Simulation summary

## IrRhBi<sub>2</sub>Se<sub>2</sub> in P2<sub>1</sub>
r2SCAN+rVV10 results
magnetization M: 0.00 μ_B/atom

## T1-phase NaNbO3 in Cmcm
HSE06 results
computed lowest direct bandgap: 3.15 eV
experiment: NaNbO3 (Pbcm): smallest direct gap = 4.45 eV (295 K, spectroscopic ellipsometry)

## NiCu<sub>2</sub>O<sub>3</sub> in Cmmm
r2SCAN+U results
volume per atom: 12.6 Å³/atom

## Sc6Co5Ir in Cmmm
r2SCAN results
remark: metallic, and in good metals electrons carry most of the heat
B/G: 1.58
v<sub>l</sub>: 5.53 km s⁻¹
shear wave velocity: 3.24 km s⁻¹
v<sub>m</sub>: 3.59 km s⁻¹
Debye characteristic temperature: 427 K
minimum lattice thermal conductivity: 1.1 W m⁻¹ K⁻¹

## AgY<sub>2</sub>Te in Cmcm
r2SCAN+rVV10 results
Bader partial charge averaged over Y sites: 1.63 e
Bader partial charge averaged over Ag sites: -1.74 e
Bader partial charge averaged over Te sites: -1.53 e

## VRhPdCu in P4mm
r2SCAN results
d<sub>NN</sub>(V–Rh): 2.53 Å
d<sub>NN</sub>(Pd–Cu): 2.59 Å

## SnZr<sub>3</sub>O<sub>8</sub>(1-11) surface in P1
r2SCAN results
surface energy: 1.39 J m⁻²

## PuAcPO<sub>2</sub> in Cmcm
r2SCAN results
magnitude of the spin contribution to the plutonium magnetic moment in the presence of SOC: 3.31 μ_B